Simulation summary

According to PBEsol, TiNi2Sn (space group Fm-3m) (at 8 GPa) (remark: without LO-TO splitting) has an ω_max(Γ) of 236 cm^-1.

At the PBEsol level, cubic potassium iodide KI (space group Fm3̄m, No. 225) (remark: without LO-TO splitting) shows an ω_max(Γ) of 102 cm^-1. Experiment gives KI (Fm-3m) a highest zone-centre phonon of 101 cm⁻¹ (film, far-infrared transmission).

According to LDA, cubic Ca₃SbCl₃ (space group Pm3̄m, No. 221) (remark: without LO-TO splitting) has an ω_max(Γ) of 275 cm^-1.

According to PBEsol, tetragonal ordered Mg₀.₂₅Zn₀.₇₅Se (space group I4̄2m, No. 121) (remark: without LO-TO splitting) has an ω_max(Γ) of 292 cm^-1.

According to PBEsol, ZrMoN2 (space group P-6m2) (remark: without LO-TO splitting) has an ω_max(Γ) of 542 cm^-1.

At the r²SCAN+rVV10 level, orthorhombic rubidium zirconium arsenide Rb₂ZrAs₂ (space group Ibam, No. 72) (remark: without LO-TO splitting) shows an ω_max(Γ) of 295 cm^-1.

At the PBEsol level, cubic perovskite CsCaBr₃ (space group Pm3̄m, No. 221) (remark: without LO-TO splitting) shows an ω_max(Γ) of 208 cm^-1.

At the PET-OMat-S (machine-learned potential) level, antifluorite Mg₂Sn (+1% biaxial strain in the (001) plane) (remark: without LO-TO splitting) shows an ω_max(Γ) of 208 cm^-1. Experiment gives unstrained Mg2Sn (antifluorite, Fm-3m) a highest zone-centre phonon of 221 cm⁻¹ (ceramic, 300 K, Raman spectroscopy).